Calculated properties

## Se0.875Fe0.125O2 (space group P42/mbc), random alloy
r²SCAN+rVV10 results
remark: The cell didn't keep the structure that is given, since its atoms moved up to 1.5 Å from their sites and it was strained by 6%, so its values are those of a distorted form
formation energy: -0.79 eV atom⁻¹

## monoclinic Li<sub>4</sub>Ni<sub>3</sub>Sn<sub>3</sub>Sb<sub>2</sub>O<sub>16</sub> (space group Cm)
r²SCAN+U results
formation energy: -1.82 eV atom⁻¹

## lüneburgite (Mg<sub>3</sub>[BPO<sub>4</sub>(OH)<sub>3</sub>]<sub>2</sub>·6H<sub>2</sub>O)
r²SCAN+rVV10 results
stiffness coefficient c<sub>24</sub>: -1.3 GPa
stiffness coefficient c<sub>25</sub>: 0.1 GPa
stiffness coefficient c<sub>26</sub>: 1.0 GPa
stiffness coefficient c<sub>34</sub>: 10.0 GPa
stiffness coefficient c<sub>35</sub>: 12.7 GPa
stiffness coefficient c<sub>36</sub>: 4.9 GPa

## α-quartz-type gallium arsenate
r2SCAN results
specific heat capacity at constant volume c<sub>V</sub> (T = 298 K): 0.505 kJ/(kg K)

## tetragonal LiCdWF<sub>8</sub> (space group I-4)
r²SCAN+U results
300 K effective density of valence-band states N<sub>V</sub>: 5.9e+20 cm⁻³
energy separation to the next valence band of the same spin: 2.28 eV
absolute VBM↑–VBM↓ separation: 2.36 eV

## triclinic Ag<sub>10</sub>Si<sub>3</sub>S<sub>11</sub> (space group P-1), vacant Si site
HSE06 results
transition level (0/2+) above E<sub>v</sub>: 0.51 eV
transition level (0/2+) below E<sub>c</sub>: 1.50 eV
transition level (4-/3-) above E<sub>v</sub>: 1.46 eV
transition level (4-/3-) below E<sub>c</sub>: 0.55 eV

## tetragonal Sc<sub>2</sub>CoGaC (space group P4/mmm)
r2SCAN results
ratio of absorption cross-section to particle volume for a small sphere suspended in water at wavelengths of 400 to 700 nm: 16 μm²/μm³
ratio of absorption cross-section to particle volume for a small sphere suspended in water at wavelengths of 700 to 1350 nm: 5.4 μm²/μm³

## orthorhombic CaZn<sub>4</sub>Se<sub>4</sub>Te (space group Imm2), +4.5% shear strain between [100] and [010]
r2SCAN results
strain energy per atom: 1.952 meV/atom
τ: 0.534 GPa

## orthorhombic tungsten dioxide (WO<sub>2</sub>) (space group Pbcn)
HSE06 results
formation energy: -1.85 eV atom⁻¹
lab value: WO2 (P21/c): formation enthalpy -589.9 kJ/mol, or -2.038 eV/atom

## tetragonal TiNbPd (space group P4/nmm)
r2SCAN results
ρλ product along the least favorable axis: 15.9 ×10⁻¹⁶ Ω m²

## tetragonal CsAgCl<sub>3</sub> (space group I4/mmm)
r²SCAN + SOC results
remark: The undoped crystal's own electrons and holes change the coefficient by 10 μV/K or more up to 10²¹ per cm³ at 300 K, up to 10²¹ at 600 K and up to 10²¹ at 900 K, and the second set's often at heavier doping and lower temperature too. Those values, of which some even have their sign reversed, hang on the overlap, and on giving electrons and holes the same relaxation time. r2SCAN can close a real gap. HSE06 gives these bands no gap
intrinsic σ/τ along the a axis at 300 K: 110 ×10¹⁸ per Ω m s
intrinsic σ/τ along the a axis at 600 K: 110 ×10¹⁸ per Ω m s
intrinsic σ/τ along the a axis at 900 K: 110 ×10¹⁸ per Ω m s
σ<sub>c</sub>/τ (undoped, 300 K): 59 ×10¹⁸ per Ω m s
σ<sub>c</sub>/τ (undoped, 600 K): 61 ×10¹⁸ per Ω m s
σ<sub>c</sub>/τ (undoped, 900 K): 63 ×10¹⁸ per Ω m s

## monoclinic Pb<sub>2</sub>BiFeO<sub>6</sub> (space group C2/m)
r²SCAN+U results
electron band mass: 0.69 mₑ

## Pm-3m NdZn(100) on I41/amd ThCl4(001)
r²SCAN+rVV10 results
remark: this method failed a lab check: work of separation
work of interfacial separation: 0.82 J/m2

## tetragonal YRu<sub>2</sub>GeSi (space group I4mm)
r2SCAN results
N(E<sub>F</sub>): 0.42 per eV per atom

## InP3O9 (space group Cc), at 600 K
r2SCAN results
frequency at which the normalised accumulated lattice thermal conductivity for 100 nm crystallites reaches 50%: 51 1/cm
frequency at which the normalised accumulated lattice thermal conductivity for 100 nm crystallites reaches 90%: 506 1/cm

## C18H8N4O2 (space group C2/m)
r²SCAN+D3(BJ) results
calculated electronic band gap: 1.71 eV